DFT results

crystal	space group	case	experiment	theory	V/N [Å3/atom]
1T-NbTe2	P-3m1	at 2 GPa	NbTe2 (C2/m) at ambient pressure: volume 26.20 Å³/atom (diffraction)	optB86b-vdW	25
rubidium lanthanum yttrium telluride Rb3La2YTe6	C2/m, No. 12	-	-	r2SCAN+rVV10	39
Ga2Al3As5	Cm	-2.4% uniaxial strain along [100]	-	HSE06 hybrid DFT	23
MgCdZn5O7	R3m	at 2.5 GPa	-	r2SCAN meta-GGA	12
intermetallic ZrNi4In	F-43m, No. 216	-	-	DFT-LDA	13
intermetallic ZrPd2Pt	P4/mmm, No. 123	-	-	r2SCAN meta-GGA	16
Ca2Rh3GaGe4	P-4m2	-	-	r2SCAN meta-GGA	18
lithium bismuth antimonide Li6BiSb	R-3m, No. 166	-	-	r2SCAN meta-GGA	18
intermetallic CePd2Al3In5	Cm, No. 8	-3% biaxial strain parallel to (100)	-	DFT (PBEsol)	20
indium vanadium oxide In3VO7	R3m, No. 160	-	-	DFT (PBEsol)	15
C8H11N5O3	P-1, No. 2	-	-	r2SCAN+rVV10	8
AuGaSSe	P6_3mc, No. 186	-	-	r2SCAN+D3(BJ)	23
KBa3RuO6	R-3c	-	-	r2SCAN meta-GGA	17
intermetallic Nb2WCo4Ag	Pmmm, No. 47	-	-	PET-OMat-S (machine-learned potential)	14
nickel silicide Ni3Si4	R-3m, No. 166	-	-	SevenNet-l3i5 (machine-learned potential)	13
gadolinium cobalt germanide Gd3CoGe2	Pnma, No. 62	-	-	r2SCAN meta-GGA	23
NaMgBN2	I-4m2	-	-	r2SCAN meta-GGA	15
As2Cd3PRbZn	Pmm2, No. 25	-	-	rev-vdW-DF2	25
BBe6NO6	R3m, No. 160	-	-	r2SCAN meta-GGA	7
sodium radium tungsten oxide Na2Ra4W2O11	Amm2, No. 38	-	-	r2SCAN meta-GGA	16
ordered Sn0.25Si0.75	Pmma, No. 51	-3% [001] uniaxial strain	-	PET-OMat-S (machine-learned potential)	23
rubidium tin arsenide Rb2SnAs2	Ibam, No. 72	-	volume 36.15 Å³/atom (diffraction)	r2SCAN+rVV10	36
C6H3Cl3	C2/c	-1.6% biaxial strain in the (001) plane	-	PET-OMat-S+D3(BJ) (machine-learned potential)	14
MgCa2Pt2	Immm	-	-	r2SCAN meta-GGA	22
thallium aluminum vanadium fluoride TlAlVF6	Imma, No. 74	-	-	r2SCAN+U	14
sodium calcium lanthanum bromide NaCaLaBr6	P3, No. 143	-	-	MACE-MPA-0 (machine-learned potential)	29
Mg2Ni4AsP3	Amm2	-	-	r2SCAN+rVV10+SOC	14
As4Cd2SiSn	C2, No. 5	-	-	DFT (PBEsol)	26
rubidium scandium oxide Rb5Sc4O8	Cmmm, No. 65	-	-	r2SCAN+rVV10	22
intermetallic Sc2ZnAg	Fm-3m, No. 225	-	-	DFT (PBEsol)	19
F5K3NpO2	I4_1/amd, No. 141	-	F5K3NpO2 (I41/a): volume 17.12 Å³/atom (diffraction)	r2SCAN meta-GGA	17
B2PbS3Se	C2, No. 5	-	-	DFT-LDA	19